Values from experiment

compound, source, unit-cell volume
"ZrO2 (cubic, Fm-3m, 12 atoms per cell)", experimental, "133.4 Å³, or 11.12 Å³ per atom"
"PbI2 (P63mc, Z = 2, diffraction)", experimental, "251 Å³, or 41.84 Å³ per atom"
"NaScGe2O6 (C2/c, Z = 4, 293 K, diffraction)", experimental, "495.3 Å³, or 12.38 Å³ per atom"
"SrCeN2 (R-3m, hexagonal axes, 12 atoms per cell, diffraction)", experimental, "204 Å³, or 17.00 Å³ per atom"
"C12H14BiBr5N2 (P21, 68 atoms per cell, 293 K, diffraction)", experimental, "961.5 Å³, or 14.14 Å³ per atom"
"Sr2CuWO6 (I4/m, 20 atoms per cell, powder XRD)", experimental, "247.9 Å³, or 12.40 Å³ per atom"
"TlTbSe2 (α-NaFeO2 type, R-3m, hexagonal axes, Z = 3)", experimental, "355 Å³, or 29.59 Å³ per atom"
"RbBr (Fm-3m, 8 atoms per cell)", experimental, "321.4 Å³, or 40.18 Å³ per atom"